First-principles data

r²SCAN+rVV10 run on C14H8Cl4N2OS (No. 2) finished: volume = 12.5 Å³/atom
PBEsol run on LiZn4AlSi6S6 (Cmc21) finished: volume = 19.6 Å³/atom
LDA run on ordered Zr0.5Ti0.5GeO4 (No. 71), P = 2.5 GPa finished: volume = 10.1 Å³/atom
r²SCAN run on platinum tetrafluoride (No. 109) (remark: doubtful: two programs disagree under PBEsol) finished: volume = 12.9 Å³/atom [observed: PtF4 (Fdd2): volume = 12.71 Å³/atom (293 K, diffraction)]
r²SCAN+U+rVV10 run on SrCa2MnCl8 (No. 10) finished: volume = 27.0 Å³/atom
r²SCAN+rVV10 run on KYZnSe3 (No. 63) finished: volume = 26.8 Å³/atom
r²SCAN+rVV10 run on SbBr11 (No. 2) finished: volume = 33.2 Å³/atom
r²SCAN+rVV10 run on Tl2BiP2S7 (No. 15) finished: volume = 25.4 Å³/atom [observed: volume = 25.30 Å³/atom (175 K, diffraction)]
SevenNet-l3i5 (machine-learned potential) run on ordered CuInSe1.5S0.5 (No. 5), P = 4 GPa finished: volume = 23.0 Å³/atom
PET-OMAD-S (machine-learned potential) run on SrPtSi2Ge (No. 107) finished: volume = 18.8 Å³/atom
r²SCAN run on Ta2CoB2 (No. 127) finished: volume = 11.2 Å³/atom
HSE06 run on Nb3P2 (No. 127) finished: volume = 15.2 Å³/atom
r²SCAN run on Sc6RuSe2 (No. 189) finished: volume = 20.1 Å³/atom
r²SCAN run on ordered LiMg0.5Zn0.5F3 (No. 146) finished: volume = 10.0 Å³/atom
r²SCAN+rVV10 run on LaAgBi2 (No. 129) finished: volume = 28.1 Å³/atom
r²SCAN+rVV10 run on GeTaS4 (P3m1) finished: volume = 19.7 Å³/atom
GFN1-xTB (tight binding) run on ordered Sn0.25Ge0.125Si0.625 (No. 35) finished: volume = 23.6 Å³/atom
PBEsol run on CaGe4O9 (No. 5) finished: volume = 12.1 Å³/atom
r²SCAN run on Rh2Se3 (No. 148) finished: volume = 19.8 Å³/atom
PBEsol run on Y4Ir3Au (No. 123), [100] axis strained uniaxially by +2% finished: volume = 20.2 Å³/atom
r²SCAN+U run on Ba4Fe6O13 (I-43m) finished: volume = 19.4 Å³/atom
SevenNet-0 (machine-learned potential) run on Mn2Rh3Ge (No. 164), P = 9 GPa finished: volume = 13.4 Å³/atom
HSE06 run on Nb4MoNi (No. 123) finished: volume = 16.2 Å³/atom
BLYP run on Au2B (Pnnm) finished: volume = 16.9 Å³/atom